First-principles data

## Cs6Au3BrCl2 in C2/m
r²SCAN+rVV10 results
electric field gradient (EFG) Vzz at bromine nuclei: 0.50 ×10²¹ V/m²
ηQ(Br): 0.05
Br quadrupolar coupling constant CQ (absolute value): 3.75 MHz
highest NQR transition frequency for Br: 1.87 MHz
electric field gradient (EFG) Vzz at chlorine nuclei: 0.118 ×10²¹ V/m²
ηQ(Cl): 0.37

## ScMgAgAu in F-43m
r²SCAN results
Bader partial charge averaged over Sc sites: 1.61 e
Bader partial charge averaged over Mg sites: 1.57 e
Bader partial charge averaged over Ag sites: -1.17 e
Bader partial charge averaged over Au sites: -2.01 e

## Na2BrI, isolated sheet, in the Ag2BrI lattice
HSEsol results
remark: doubtful
electron affinity: 2.34 eV

## Zr3Ni2IrAl3 in P-62m
r²SCAN results
average volume per atom: 16.5 A^3/atom

## HoRu3B2 in P6/mmm
r²SCAN results
wavelength at the reflectance minimum: 510 nm
reflectance at the dip minimum: 43 %

## Cs3Na5Te8 in Cm
HSE results
remark: doubtful: the cells may differ in a second way, such as a distortion that only some of them made, so their differences needn't come from the stated change
theoretical energy gap: 1.21 eV

## CoC6N6H3 (cobalticyanic acid) in P-31m
r²SCAN results
DOS effective mass md* of the conduction band: 13 m₀
CB effective density of states at room temperature: 1.1e+21 cm⁻³
energy offset of the second conduction band from the first: 0.00 eV
effective mass (holes): 5.6 m₀
density of states effective mass of holes: 13 m₀
300 K effective density of valence-band states NV: 1.2e+21 cm⁻³

## AlOCl (aluminum oxide chloride) in Pmmn
MACE-MPA-0 (a learned potential that was trained on PBE), at its own relaxed structure and not DFT's results
ΔEf: -2.33 eV/atom
lab value: formation enthalpy = -794.8 kJ/mol, or -2.746 eV/atom (powder, 298 K, solution calorimetry)

## Zr3(AsO4)4(O2)2 in P-1
r²SCAN results
Zr 4d electron count per atom (filled states): 1.7
occupied Zr 4d band centre relative to the VBM: -3.13 eV
As 4s electron count per atom (filled states): 0.5
occupied As 4s band centre relative to the VBM: -8.10 eV
As 4p electron count per atom (filled states): 1.1
occupied As 4p band centre relative to the VBM: -4.42 eV

## BaY2O4 (barium yttrium oxide) in Fd-3m, (111) surface, outermost layer a half-occupied layer of Y, subsurface Ba, from the bulk band edges
r²SCAN results
surface ionization energy: 2.16 eV

## Ti3Ta2Mn3 in Immm
r²SCAN results
unscreened intraband plasma energy: 4.65 eV
lowest unscreened intraband plasma energy over electric-field directions: 3.31 eV
energy of the lowest plasmon mode: 18.78 eV
Q_LSP (−ε′/ε″) at 633 nm: 0.00
solar absorptance of an opaque sample: 40 %
visible light transmittance of a 10 nm film: 25 %

## trigonal PtSe2(0001)/trigonal Li2ZrF6(10-11) interface
r²SCAN+rVV10 with HSE06 band edges results
remark: this method failed a lab check: a barrier's change between two metals on one substrate
electron Schottky barrier: 2.22 eV
hole Schottky barrier: 6.77 eV

## CdZnTe2 in Pmm2, (001)-plane biaxial strain: +2%
r²SCAN+SOC results
theoretical energy gap: 1.01 eV

## HfRuPt2 in P4/mmm
r²SCAN results
ηQ(Hf): 0.00
ηQ(Ru): 0.00

## Ra2UO4 in Pbam
r²SCAN+U results
ΔE to next VB (same spin): 0.00 eV

## LiI (lithium iodide) in P-3m1, +1% axial strain in the [1-100] direction
vdW-DF2 results
lowest zone-center optical phonon frequency (negative if imaginary): 45.47 1/cm

## Er3AlC in Pm-3m
r²SCAN results
solar absorptance of an opaque sample: 54 %
visible light transmittance of a 10 nm film: 25 %
average interband ε₂ between 800 and 2500 nm: 18

## CsTbS2 in R-3m, temp. 600 K
r²SCAN+rVV10 results
a-axis κph within one 100 nm crystallite: 1.7 W/(m K)
κL along b in a single 100 nm grain: 1.7 W/(m K)
lattice contribution to the thermal conductivity along c within one grain of size 100 nm: 0.98 W/(m K)

## scheelite strontium tungsten oxide in I4_1/a
HSE results
theoretical energy gap: 6.07 eV

## BaLaBi2Se6 in P21/c
r²SCAN+rVV10 results
me*: 0.34 m₀

## LiNbO2 (lithium niobite) in P6_3/mmc
r²SCAN results
frequency of the highest phonon mode: 733 1/cm
highest long-wavelength LO phonon frequency ωLO: 733 1/cm
centroid of the phonon DOS: 390 1/cm
TD derived from the average phonon frequency: 749 K
maximum phonon gap: 0 1/cm
E_ZPE: 72.6 meV/atom

## La2NiSnO6 in P2_1/c
r²SCAN+U results
rms displacement u_rms of Sn along [100] at T = 298 K: 0.058 Å
rms displacement of Sn along the b axis at 298 K: 0.058 Å
square root of the c-axis mean-square displacement (MSD) of Sn at 298 K: 0.058 Å
rms displacement u_rms of O along [100] at T = 298 K: 0.083 Å
rms displacement of O along the b axis at 298 K: 0.086 Å
square root of the c-axis mean-square displacement (MSD) of O at 298 K: 0.084 Å

## La3Al2VO9 in C2/m
r²SCAN+U results
Néel transition temperature: 18 K
magnetic transition temperature from mean-field theory (MFT): 32 K
Curie-Weiss temperature θCW: -33 K
bandwidth of the spin-wave dispersion: 8.4 meV
maximum magnon velocity: 5.8 km s⁻¹
minimum magnon velocity v_min: 1.1 km s⁻¹

## MoO(PO4) in Cc, at 600 K
r²SCAN+U results
lattice thermal conductivity along the a axis: 3.4 W/(m K)
κ_lat (b axis): 1.7 W/(m K)
lattice part of the thermal conductivity along c: 2.9 W/(m K)

## CH10AlFN2O6P2 in Cmcm, oxygen antisite on the fluorine site (OF)
HSE results
remark: further charges may be stable
(0/-) defect level above the top of the valence band: 2.71 eV
(0/-) defect level below the bottom of the conduction band: 4.63 eV

## antifluorite dimagnesium germanide in Fm-3m, lutetium-for-magnesium substitution (LuMg), sublattice concentration 1/32
r²SCAN+D3(BJ)-ATM+SOC results
ΔE_sub: -0.12 eV

## La2Ni3ZnSb4 in P-4m2
r²SCAN results
Fermi-level density of states g(EF) in the presence of SOC: 0.38 per eV per atom

## Cd2P6O17 in P2_1/c
r²SCAN results
me*: 0.56 m₀

## CeCo3B2 in P6/mmm
HSEsol results
μ_spin(Ce): 0.90 μB
μ_spin(Co): 1.20 μB

## Ag2CdSiTe4 in I-4
r²SCAN results
average volume per atom: 31.6 A^3/atom

## Cu3PSe3S in Cm, copper-site vacancy (VCu), 2a position (0, 0, 0), optimal growth conditions for forming this defect
r²SCAN with HSE06 band edges results
defect formation energy at the valence band maximum (q = 0): 0.23 eV
defect formation energy at the valence band maximum (q = -1): 0.27 eV

## Ta0.77La0.12Al0.11O2.27 glass
r²SCAN+rVV10 results
remark: a learned potential made the glass
high-frequency dielectric constant: 3.98
static dielectric constant ε0: 18.9